First-principles data

## tetragonal Ge$_2$Si (I4$_1$/amd), +1% biaxial strain in the (001) plane
PET-OMAD-S (machine-learned potential) results
mean atomic volume: 21.9 Å³ per atom

## rhombohedral Ba$_2$PbTeO$_6$ (R$\bar{3}$)
r²SCAN results
mean atomic volume: 16.2 Å³ per atom

## rhombohedral RbWCl$_6$ (R$\bar{3}$)
r²SCAN+rVV10 results
theoretical density: 3.81 g/cm^3
formation energy with respect to competing phases: 9 meV/atom
E$_{coh}$ per atom: 3.60 eV atom⁻¹

## monoclinic Cs$_2$AgBSe$_4$ (C2)
r²SCAN+rVV10 results
computed band gap: 1.68 eV

## tetragonal Lu$_2$ZnO$_2$I$_4$ (P$\bar{4}$m2)
r²SCAN results
ΔH$_f$: -2.15 eV atom⁻¹

## cubic NaPd$_3$O$_4$ (Pm$\bar{3}$n)
r²SCAN results
net magnetic moment μ: 0.00 Bohr magnetons per atom

## tolbachite (copper dichloride), two-dimensional (2D) nanosheet, 1 layer
PBE+D3(BJ) results
remark: doubtful: the reference from which the result counts may be unsound
cleavage energy: 0.13 J/m²

## MgAgAs-type TiPtGe, neutral antisite Ge on the Pt sublattice, 24-atom cell
PBE results
remark: doubtful
net spin magnetisation per cell: 3.992 μ_B
largest on-site spin moment: 0.538 μ_B

## tetragonal NaTiSb (P4/nmm)
PBE results
theoretical density: 4.28 g/cm^3
formation energy with respect to competing phases: 111 meV/atom
E$_{coh}$ per atom: 3.38 eV atom⁻¹
N(E$_F$): 1.10 per eV per atom

## IrCuAl (F-43m)
PBEsol results
elastic stiffness c44: 7.67 GPa
ν$_{VRH}$: 0.475
longitudinal acoustic velocity (polycrystalline average): 4.194 km s⁻¹
transverse elastic wave velocity in the polycrystal: 0.912 km s⁻¹
θ$_D$ from elastic constants: 126.1 K

## tetragonal NaMnF$_4$ (I4$_1$md)
r²SCAN results
ΔH$_f$: -2.94 eV atom⁻¹

## monoclinic Na$_2$TcO$_3$ (C2/m), no spin
r²SCAN+rVV10 results
theoretical density: 4.99 g/cm^3
E$_{coh}$ per atom: 4.65 eV atom⁻¹

## monoclinic NbP$_3$O$_{10}$ (P2$_1$/c)
r²SCAN results
optical dielectric constant: 2.56
lowest optical phonon frequency at Γ: 40 cm^-1
ω$_{max}$(Γ) with LO–TO splitting: 1364 cm^-1

## rhombohedral Li$_7$Mn$_2$O$_6$F$_3$ (R$\bar{3}$)
r²SCAN+U results
ΔH$_f$: -2.52 eV atom⁻¹

## L10 PdCd
PBEsol results
unit cell dimension a: 3.003 Å
cell length c: 3.673 Å
theoretical density: 10.97 g/cm^3
mean nearest-neighbour (NN) spacing: 2.807 Å
lab value: a = 3.032, c = 3.623 Å (296 K, powder XRD)

## hexagonal MgZnS$_2$ (P6$_3$mc)
HSE06 results
computed smallest direct band-gap energy E$_g$,dir: 3.30 eV